GGA-PBE run on Ag1 F6 Pd1 (#2) finished: ρ = 4.66 g/cc, energy above the convex hull of competing phases = -63 meV atom⁻¹, cohesion energy = 2.88 eV atom⁻¹
GGA-PBEsol run on Cu (Fm-3m), +0.75% biaxial strain in the (001) plane finished: ρλ figure of merit for basal-plane transport = 6.518 10⁻¹⁶ Ω m², out-of-plane (c-axis) ρλ product = 6.574 10⁻¹⁶ Ω m², energy relative to the unstrained structure = 0.333 meV atom⁻¹, average in-plane normal stress (+ tensile, − compressive) = 0.744 GPa
r²SCAN+U+rVV10 run on Mn1 O4 U1 (#74) finished: ρ = 7.73 g/cc, energy above the convex hull of competing phases = -32 meV atom⁻¹; vs experiment: density 7.54 g/cm³ (X-ray density)
HSE06@PBE run on MgZn3O4 (Cm), +1.8% shear strain between [010] and [100] finished: calculated electronic band gap = 3.11 eV; vs experiment: MgZn3O4 (alloy, P63mc): band gap 3.83 eV (film, optical absorption)
r2SCAN meta-GGA run on CsUO3Cl (C2/m) finished: net magnetization = 0.00 Bohr magnetons per atom
r2SCAN meta-GGA run on C1 Ga1 Mg1 Sc2 (#123) finished: ΔHf = -0.50 eV atom⁻¹
GLLB-SC run on C1 Ca1 P2 (#166) finished: hole effective mass mh* harmonically averaged over directions = 0.347 mₑ
r2SCAN meta-GGA run on Hg3S2F2 (I213) finished: ε_elec from r2SCAN = 5.47
r2SCAN meta-GGA run on Cd1 Lu1 Pd2 (#225) finished: fraction of incident solar radiation absorbed by a flat surface = 28 %, localized surface plasmon resonance quality factor −ε1/ε2 at 633 nm = 0.84, R at 633 nm = 58 %, visible light transmittance of a film 10 nm thick = 54 %, reflectance contrast between polarisations at 633 nm = 0 points, imaginary part of the interband dielectric function averaged over 800–2500 nm = 12.2
GGA-PBE run on CrSi (P213) finished: ρ = 5.49 g/cc, energy above the convex hull of competing phases = 71 meV atom⁻¹, cohesion energy = 4.63 eV atom⁻¹, density of states at the Fermi level = 1.06 per eV per atom; vs experiment: density 5.43 g/cm³ (cubic, theoretical density)
r²SCAN, of the electrons alone, at long wavelengths run on Ba1 F6 Si1 (#166) finished: optical birefringence = 0.024, refractive index = 1.477
r²SCAN+rVV10, under hydrostatic pressure run on Br3 K1 (#58) finished: hydrostatic bulk modulus = 12 GPa